Simulation summary

tetragonal AuMg2PtSc2Zn2(100) surface (No. 115), terminated by ScMgPtZn over ScMgAuZn / DFT-r2SCAN / workfunction 3.8 eV
orthorhombic PdPtSb2Se2(100) surface (No. 29) / r2SCAN+rVV10 / workfunction 4.8 eV
C54 Al2Ru(111) surface, terminated by Al over Al and Ru / DFT-r2SCAN / workfunction 4.3 eV
hcp cobalt(20-21) surface / DFT-r2SCAN / workfunction 4.7 eV; vs experiment: Co (P63/mmc): work function = 5 eV (UPS)
tetragonal NdB4 (neodymium tetraboride) (No. 127), (110) slab, terminated by Nd2B2 over B / DFT-r2SCAN / workfunction 2.7 eV
CrNbS5 (P21/m), (20-1) surface, ending in S over Cr, 2 S (out of NbS2), S, S, Nb (out of NbS2) and Cr / r2SCAN+rVV10 / workfunction 5.5 eV
Mg6In2Ga (P-62m), (10-10) surface, 6.9 Å film / HSEsol+SOC / workfunction 4.0 eV
Heusler NbCo2Al (Fm-3m), (110) surface, 8.3 Å film / SOGGA / workfunction 4.5 eV